ordered ZnTe₀.₁₂₅Se₀.₈₇₅ in F-43m, n-type carriers / r²SCAN + SOC / S (600 K, doping 1e+18 cm⁻³): -323 μV/K / S (600 K, doping 1e+19 cm⁻³): -146 μV/K / S (600 K, doping 1e+20 cm⁻³): -45 μV/K
NaMn(SCN)3·3H2O in P-3 / r²SCAN+rVV10 / valence-band separation Ev1 − Ev2 within the VBM spin channel: 0.00 eV
zinc blende AlAs in F-43m, hydrogen at an interstitial site (Hᵢ) / HSE / spin magnetic moment in the +1 charge state: 0 μB / spin magnetic moment in the -1 charge state: 0 μB
barium titanium oxide (BaTi₄O₉) in Pmmn, titanium self-interstitial (Tiᵢ) / HSE (remark: further charges may be stable) / E(+4/+3) - E_VBM: 3.35 eV / E_CBM - E(+4/+3): 1.12 eV / E(+3/+2) - E_VBM: 3.54 eV / E_CBM - E(+3/+2): 0.92 eV / E(+2/+1) - E_VBM: 3.77 eV / E_CBM - E(+2/+1): 0.69 eV
TlCr5S8 in C2/m / HSE / computed minimum vertical gap between the valence and conduction bands: 2.22 eV / computed energy gap including spin-orbit interaction: 1.76 eV
La₃Mg₃Ir₂In intermetallic in P-62m / r²SCAN / D(EF) with spin-orbit interaction: 0.68 per eV per atom
lithium gallium telluride (LiGaTe₂) in R-3m / r²SCAN / DOS within ~0.2 eV of EF: 0.284 states/eV per atom / Fermi-surface average of vF: 4.182 10⁵ m/s / direction-averaged Drude plasma frequency: 2.322 eV / unscreened plasma energy in the basal plane: 2.643 eV / ħω_p,c: 1.485 eV / product of resistivity and electron mean free path, averaged over directions: 41.10 10⁻¹⁶ Ω m²
cerium niobium oxide (Ce₆NbO₁₂) in R-3 / r²SCAN+U / Bader volume averaged over Ce sites: 17.5 Å3 / Bader volume averaged over Nb sites: 9.3 Å3 / Bader volume averaged over O sites: 14.6 Å3
Zr4NiGa in I422, (100) surface, 6.7 Å film / optB88-vdW / computed E_gap: 0.00 eV
magnesium bismuth nitride (Mg₆Bi₂N) in Fm-3m, (111) surface plane, 5.2-Å-thick slab / GGA-PBEsol (remark: doubtful) / work function Φ: 3.89 eV
YRh₇ intermetallic in Fm-3m / r²SCAN / yttrium electric field gradient (Vzz): 0.00 ×10²¹ V/m²
zirconium tin platinum selenide (ZrSnPt₂Se₈) in P1, -1% (001) biaxial strain / r²SCANh / computed E_gap: 1.10 eV
zirconium niobium molybdenum nitride (Zr₃Nb₂MoN₆) in P3m1 / GGA-PBEsol / K0: 299 GPa
Ti₂CrRh₅ intermetallic in Pbam / r²SCAN / nearest-neighbour Cr–Rh distance: 2.56 Å / nearest-neighbour Ti–Rh distance: 2.62 Å
LuGaSn₂ intermetallic in P4/nmm / PET-OMAD-S (machine-learned potential) / lowest q = 0 optical phonon frequency ν_opt (minus sign if imaginary): 30.03 cm⁻¹
calcium cadmium iridium oxide (CaCd₂IrO₆) in P2₁/c / r²SCAN / E_f: -1.49 eV per atom
TiPtSi in F-43m / GGA-PBEsol / atomic volume: 16.6 Å3/atom
Sr₆Pd₂Zn intermetallic in P-31m / r²SCAN / Pd NQCC (absolute value): 2.29 MHz / highest pure quadrupole resonance frequency of palladium: 0.686 MHz / zinc electric field gradient (Vzz): -0.43 ×10²¹ V/m² / (Vxx − Vyy)/Vzz at the Zn site: 0.00 / Zn NQCC (absolute value): 1.26 MHz / highest pure quadrupole resonance frequency of zinc: 0.378 MHz
PdInSn intermetallic in R3m / r²SCAN / E_f: -0.19 eV per atom
C10H10F2N2O4 in P21 / r²SCAN+rVV10 / E_f: -0.45 eV per atom
FeGe/AlGaAs₂ (001) metal-semiconductor junction / r²SCAN with HSE06 band edges (remark: this method failed a lab check: a barrier's change between two contacts on one III–V crystal; this method failed a lab check: a barrier's change between two nitrides or other such compounds on Si or Ge) / Ec − EF at the interface: 0.95 eV / EF − Ev at the interface: 0.79 eV
L12 Cu₃Au / MS2 / K0: 170 GPa; vs measured: bulk modulus 152 GPa
cesium strontium manganese chloride (CsSrMn₂Cl₈) in P-3 / r²SCAN+U+rVV10 / (ρλ)_max (worst transport axis): 197 ×10⁻¹⁶ Ω m² / spin polarization of the current: 100 %
barium silver scandium telluride (BaAgScTe₃) in P2₁/m, (10-1) surface plane, outermost layer Ba, subsurface Te / r²SCAN+rVV10 / surface relaxation Δz of the outer Ba atoms (relative to the slab center, outward positive): -0.49 Å
ThFeAsN in P4/nmm / r²SCAN / mean atoms-in-molecules (AIM) charge on Th: 2.36 e / mean atoms-in-molecules (AIM) charge on Fe: 0.51 e / mean atoms-in-molecules (AIM) charge on As: -1.16 e / mean atoms-in-molecules (AIM) charge on N: -1.71 e
RbCd2GaO4 in I-42m / r²SCAN shifted to the HSE06 gap / computed absorption edge offset above Eg: 0.12 eV / E_onset (direct absorption, α = 10/μm): 3.42 eV / linear absorption coefficient (direct transitions, 589 nm): 0.00 per μm / η_max of an ideal 0.5 μm thick solar cell (direct transitions only): 12.9 %
lanthanum indium selenide (La₅InSe₈) in I-4 / r²SCAN and r²SCAN+rVV10 / highest polar LO phonon frequency: 207 cm⁻¹
Ca2Cu2In in Cmmm / r²SCAN / calcium electric field gradient (Vzz): -0.67 ×10²¹ V/m² / (Vxx − Vyy)/Vzz at the Ca site: 0.06 / Ca NQCC (absolute value): 0.658 MHz / highest pure quadrupole resonance frequency of calcium: 0.141 MHz / copper electric field gradient (Vzz): 5.25 ×10²¹ V/m² / (Vxx − Vyy)/Vzz at the Cu site: 0.48
copper rhodium sulfide (CuRhS₂) in P3m1 / r²SCAN / K0: 121 GPa
C₁₄H₂₀Cl₂N₂Na₂O₇S₂ in C2 / r²SCAN+rVV10 and r²SCAN / largest thickness-shear coupling k²: 1.1 % / highest e31,f under substrate clamping: 0.09 C m⁻² / highest figure of merit for piezoelectric energy harvesting: 0.24 GPa
1T-MnSe2 in P-3m1 / mBEEF (remark: doubtful: it includes the strain energy of another functional's geometry) / E_f: -0.52 eV per atom; vs measured: MnSe2 (Pa-3): formation enthalpy -180.5 kJ/mol (single crystal, 298.15 K, recalculated from 630-760 K with estimated heat capacity, emf)
europium germanide (EuGe₂) in I4/mmm / r²SCAN (remark: without LO-TO splitting) / highest Γ-point phonon frequency: 258 cm⁻¹